With r2SCAN meta-GGA, we obtain for Al5Ir6Sc (Immm) an electronic density of states at the Fermi level N(E_F) of 0.16 per eV per atom.
With rVV10, we obtain for SnGe2Se6 (C2/m) (on the lattice of SnPt2Se6) (remark: without LO-TO splitting) a top zone-centre optical mode of 233 cm⁻¹.
Calculations on S on In's site in ScInS3 (Cmc21) with r2SCAN+rVV10 with HSE06 band edges yield an E(0/−1) - E_VBM of 1.13 eV and an E_CBM - E(0/−1) of 1.54 eV.
In experiments on Ca3Si0.5Ge0.5O (alloy, Pnma), the band gap is 0.84 eV (diffuse reflectance). Calculations on ordered Ca3Si0.5Ge0.5O (Imm2) with HSE06 hybrid DFT yield a calculated band-gap energy of 0.60 eV.
Calculations on Sc5O5N (C2/m) with r2SCAN meta-GGA yield an electric field gradient V_zz at N of 0.42 ×10²¹ V/m², an electric field gradient asymmetry η at the nitrogen nucleus of 0.85, a modulus of the nitrogen nuclear quadrupole coupling e²Qq/h of 0.209 MHz and a highest N NQR frequency of 0.201 MHz.
Calculations on Zn3CdSSe2Te (P1) with DFT (PBEsol) yield an E_f of -0.59 eV atom⁻¹.
With r2SCAN meta-GGA, we obtain for InZr2P3O12 (R-3c) an effective LO phonon energy ħω_LO of 45 meV.
Calculations on RbFeO2 (Cc) with derived from the RPA on the spins' coupling (on r2SCAN+U's orbitals) yield a RPA stabilisation of the most favourable antiparallel state with respect to the ferromagnet of 328 meV per magnetic atom.
Calculations on TcPbI6 (C2/m) with r2SCAN+rVV10 yield an unsigned on-site spin magnetic moment (Tc, w/ SOC) of 2.25 μ_B.
Calculations on AgNi3N (Pm-3m) (-1.5% biaxial strain in the (001) plane) with r2SCAN+rVV10 yield a net magnetic moment μ of 0.23 μB/atom.
With r2SCAN+rVV10, we obtain for K3BP2 (C2/c) an avg. on-site spring constant k of K of 29 N/m, an avg. on-site spring constant k of B of 299 N/m and an avg. on-site spring constant k of P of 167 N/m.
Calculations on PdCuZnGa (F-43m) with r2SCAN meta-GGA yield a nearest-neighbour Cu–Zn distance of 2.60 Å, a nearest-neighbour Pd–Ga distance of 2.60 Å and a nearest-neighbour Pd–Zn distance of 2.60 Å.